crystal	symmetry	system	experiment	theory	remark	result
Cu3YAl2O6	C2/m	-	-	DFT (r2SCAN)	doubtful	hole conductivity effective mass (directional harmonic mean) 2.530 m_e
La<sub>2</sub>Zn<sub>2</sub>N<sub>3</sub>	#12	-	-	DFT (r2SCAN)	-	elastic modulus c<sub>44</sub> 74.8 GPa; elastic modulus c<sub>55</sub> 84.1 GPa; elastic modulus c<sub>66</sub> 82.3 GPa; elastic modulus c<sub>15</sub> 2.4 GPa; elastic modulus c<sub>25</sub> 1.2 GPa; elastic modulus c<sub>35</sub> 7.2 GPa
Sr3BiO3Cl3	Pnma	-	-	DFT (r2SCAN)	-	mean Sr on-site force constant 101 N/m; mean Bi on-site force constant 317 N/m; mean O on-site force constant 158 N/m; mean Cl on-site force constant 46 N/m
amorphous Ag<sub>5</sub>Se<sub>70</sub>Te<sub>25</sub>	-	-	-	r2SCAN+rVV10	a learned potential made the glass; this method failed its lab check; its conductivities tend to be low	harmonic (Allen-Feldman) thermal conductivity at 100 K 0.132 W/(m·K); harmonic (Allen-Feldman) thermal conductivity at 150 K 0.137 W/(m·K); harmonic (Allen-Feldman) thermal conductivity at 200 K 0.138 W/(m·K); harmonic (Allen-Feldman) thermal conductivity at 250 K 0.139 W/(m·K); harmonic (Allen-Feldman) thermal conductivity at 400 K 0.140 W/(m·K); harmonic (Allen-Feldman) thermal conductivity at 500 K 0.140 W/(m·K)
ZB gallium arsenide	-	As<sub>Ga</sub> center, in the growth that favours it most	-	r2SCAN with HSE06 band edges	-	energy of defect formation with the Fermi level at the gap centre 1.50 eV
amorphous Ge<sub>26</sub>Si<sub>14</sub>Te<sub>60</sub>	-	-	-	r2SCAN with HSE06's shift	a learned potential made the glass; this method failed a lab check: Tauc gap, between like materials	calculated Tauc gap energy E<sub>T</sub> 0.679 eV
silicon disulfide (SiS<sub>2</sub>)	#72	B<sub>Si</sub> center	-	r2SCAN+rVV10, against HSE06's band edges	relaxed again to an a axis 13% shorter than its try's	acceptor level above the VBM 1.47 eV; deepest defect level measured from the nearest band edge 1.47 eV
barium hydride iodide (BaHI)	#129	-	density 4.8 g/cm³ (PbClF type, 298 K), a = 4.716, c = 7.752 Å (diffraction)	DFT (r2SCAN)	-	theoretical density 5.026 g/cm³; average distance from each atom to its closest neighbor 3.001 Å; unit-cell parameter a 4.738 Å; cell parameter along the c axis 7.808 Å; avg. distance from H to its 4 NNs 2.724 Å
BaMgPt<sub>2</sub>In	#22	-	-	DFT (PBEsol)	-	calculated band gap 0.00 eV
Ag (001)/Co-ended CoSi (111) (FeSi structure) interface	-	-	-	r2SCAN+rVV10	-	ideal work of separation (W<sub>sep</sub>) 2.12 J/m²; work of adhesion (capped at twice the metal surface energy) 2.12 J/m²; contact angle 50 deg; vertical distance across the interface 1.62 Å
SrZn<sub>7</sub>Al<sub>5</sub>	#44	-	-	DFT (r2SCAN)	-	plasma energy 5.53 eV; r.m.s. Fermi speed 8.13 ×10⁵ m/s; resistivity–mean free path product (ρλ) 14.1 ×10⁻¹⁶ Ω m²; lowest free-carrier plasma energy 4.58 eV; maximum plasma frequency 6.51 eV; ρ × λ (best axis) 11.2 ×10⁻¹⁶ Ω m²
La<sub>2</sub>Y<sub>2</sub>Sn<sub>2</sub>O	#139	-	-	DFT (r2SCAN)	-	unit-cell parameter a 4.689 Å; cell parameter along the c axis 17.19 Å
InPuSn2Br8	P-1	-	-	r2SCAN+U	-	net spin moment 0.42 μ_B/atom
TiRuRhAl	#216	-	-	DFT (r2SCAN)	-	B/G ratio 1.69; longitudinal sound velocity 6.97 km/s; transverse sound velocity 4.01 km/s; average sound velocity 4.45 km/s; Debye temperature 552 K; κ<sub>ph</sub>,min 1.4 W/(m·K)
arsenene/SnSe heterobilayer	-	-	-	r2SCAN+rVV10	-	binding energy between the layers 19.5 meV/Å²; d<sub>interlayer</sub> 3.29 Å; interlayer dipole step 0.0485 eV
amorphous Ge<sub>31</sub>Se<sub>19</sub>Te<sub>50</sub>	-	-	-	r2SCAN+rVV10	a learned potential made the glass; this method failed its lab check; its conductivities tend to be low	thermal conductivity at room temperature from Allen-Feldman theory 0.130 W/(m·K); thermal diffusivity D at room temperature 0.108 mm²/s
Cu5AgBe3Al	P4mm	spin-orbit: if heavy	-	DFT (r2SCAN)	-	electron-phonon-coupling-weighted log-average phonon energy 22.5 meV; electron–phonon coupling constant times mean square phonon energy (r2SCAN, including any spin–orbit correction) 292 meV²
Cu<sub>3</sub>AgIn	#12	-	-	DFT (r2SCAN)	-	plasma energy 5.82 eV; r.m.s. Fermi speed 8.46 ×10⁵ m/s; resistivity–mean free path product (ρλ) 13.0 ×10⁻¹⁶ Ω m²; lowest free-carrier plasma energy 5.38 eV; maximum plasma frequency 6.55 eV; ρ × λ (best axis) 10.4 ×10⁻¹⁶ Ω m²
FrAg2CuS2	C2/m	-	-	DFT (r2SCAN)	-	ΔH<sub>f</sub> -0.56 eV atom⁻¹
BaCa<sub>2</sub>Mg	#225	-	-	LDA+SOC	-	density of electronic states g(E) within roughly 0.2 eV on either side of the Fermi level 0.775 states/eV per atom
Tl3UBr2Cl6	C2/m	-	-	r2SCAN+rVV10	-	E above hull 70 meV atom⁻¹; cohesive energy 3.46 eV atom⁻¹; theoretical density 5.02 g/cm³; E<sub>form</sub> (SOC) -1.438 eV atom⁻¹
Li2AgBiF6	R3	-	-	hybrid DFT (HSE06)	-	calculated band gap 5.32 eV
C<sub>8</sub>H<sub>7</sub>N<sub>3</sub>O<sub>3</sub>S	#2	-	-	r2SCAN+rVV10	-	E above hull 363 meV atom⁻¹; cohesive energy 4.86 eV atom⁻¹; theoretical density 1.67 g/cm³
AgPbBr3	Pm	-	-	MACE-MPA-0 (machine-learned potential)	-	Hill shear modulus 3.58 GPa; Young's modulus (Voigt–Reuss–Hill average) 9.97 GPa; Voigt-Reuss-Hill Poisson ratio ν<sub>VRH</sub> 0.394; longitudinal wave speed c<sub>L</sub> in a polycrystal 2.067 km/s; polycrystalline transverse sound velocity 0.866 km/s; Debye temperature (elastic) 86.25 K